Calculated properties

AgMnInSe3 (P1) | GGA-PBEsol (remark: doubtful: the gap is so narrow that the bands may be inverted) | electron band mass 0.09 mₑ
As₂CaCdCs₂ (P4̄m2, tetragonal) | r²SCAN+rVV10 | energy above the convex hull 0.0 meV/atom | cohesive energy per atom 2.74 eV atom⁻¹ | density 4.78 g cm⁻³
C₃Hf₄N (R3̄m, rhombohedral) | r2SCAN meta-GGA | formation enthalpy -1.34 eV atom⁻¹
Mn₂Rh₃V (Pmmm, orthorhombic) | r2SCAN meta-GGA | nearest-neighbour Mn–Rh distance 2.62 angstrom | nearest-neighbour V–Rh distance 2.62 angstrom
potassium tetrafluorocuprate(II) (Cmce, orthorhombic) | r2SCAN meta-GGA | Pugh ratio (K/G) 2.14 | P-wave velocity VP 4.57 km/s | shear wave velocity 2.45 km/s | average acoustic velocity 2.74 km/s | Debye temperature θD 327 K | lower limit of lattice thermal conductivity 0.85 W/mK [experiment: K2CuF4 (tetragonal): longitudinal speed of sound 4.42 km/s (298 K, Hill average of single-crystal constants, Brillouin scattering), transverse speed of sound 2.475 km/s (298 K, Hill average of single-crystal constants, Brillouin scattering), Debye temperature 328.3 K (298 K, from elastic constants, from room-temperature elastic constants, Hill average, Brillouin scattering)]
AgBa₁₂Rh₅ (C2/m, monoclinic) | r²SCAN+rVV10 | Ba 5d partial density of states at the Fermi level per eV per Ba atom 0.68 | Rh 4d partial density of states at the Fermi level per eV per Rh atom 0.15 | Ag 4d partial density of states at the Fermi level per eV per Ag atom 0.011
Ge₄SSe₃ (P1̄, triclinic), neutral V_Se center, Se-rich chemical potentials, position 2i, (x, y, z) = (0.3, 0.81, 0.85) | r²SCAN+rVV10 | defect formation energy (no ionic relaxation) 2.86 eV | change in total magnetic moment 0.0 μB
Ba₃NSn (P6₃/mmc, hexagonal) | r²SCAN+rVV10 | interband contribution to ε2 at 3 eV 7.2 | interband contribution to ε2 at 5 eV 5.3
CaMgTe₂ (R3̄m, rhombohedral) | GLLB-SC | mh* (harmonic average over directions) 0.408 mₑ
Ga4TeS3 (Pm), P1 order with 39% unlike pairs | rev-vdW-DF2 | average volume per atom 24.3 Å³ per atom
ZrC (100)/1L WSe₂ | r²SCAN+rVV10 | unrelaxed W_sep 0.521 J/m² | interface distance d 3.16 angstrom | WF of the contact 4.10 eV | E_vac(with sheet) − E_vac(without sheet) -0.0323 eV
beta-magnesium molybdate (C2/m, monoclinic), uniaxially strained by +1.5% along [100] | HSE06+BSE | binding energy E_bind of the lowest momentum-direct exciton 2.332 eV | energy of the lowest optically active exciton 4.317 eV | n at 589 nm including e–h interaction 1.920 [experiment: unstrained MgMoO4 (C2/m): refractive index 1.82 (powder, at 589 nm, least principal value, grain immersion in white light)]